DFT-LDA predicts that Al5SiS4 in I4/m, No. 87 (at 12 GPa) has a V/N of 14.8 Å³/atom.
r2SCAN+U predicts that PbMnO(BO3) in Pnma, No. 62 has a V/N of 12.5 Å³/atom. Experimentally, PbMnO(BO3) (Pnma) has a volume of 12.16 Å³/atom (diffraction).
DFT (PBEsol) predicts that SrCaAg4Ge2S8 in P222, No. 16 has a V/N of 21.4 Å³/atom.
PET-OMat-S (machine-learned potential) gives HfAuIn in F-43m (+1% biaxial strain in the (001) plane) a V/N of 22.7 Å³/atom.
r2SCAN meta-GGA predicts that Hg3Sn3S2Te4 in P4mm, No. 99 has a V/N of 28.5 Å³/atom.
r2SCAN meta-GGA predicts that SrPt3Ga6 in P21/m has a V/N of 19.1 Å³/atom.
r2SCAN meta-GGA gives La6NiRu2 in C2/m, No. 12 a V/N of 31.4 Å³/atom.
PET-MAD-S 1.6 (machine-learned potential) predicts that AuZn8 in I4/mmm, No. 139 has a V/N of 14.6 Å³/atom.
vdW-DF2 gives SrZrN2 in R-3m, No. 166 (+1.2% biaxial strain in the (0001) plane) a V/N of 15.9 Å³/atom.
vdW-DF3-opt2 gives BaBiTe2F in P2_1/m, No. 11 a V/N of 31.7 Å³/atom.
PET-OMat-S (machine-learned potential) gives Ta2NbHfN4 in Pmm2, No. 25 a V/N of 11.2 Å³/atom.
HSE06 hybrid DFT predicts that Na2Sr(O2)2 in C2/m, No. 12 has a V/N of 13.6 Å³/atom.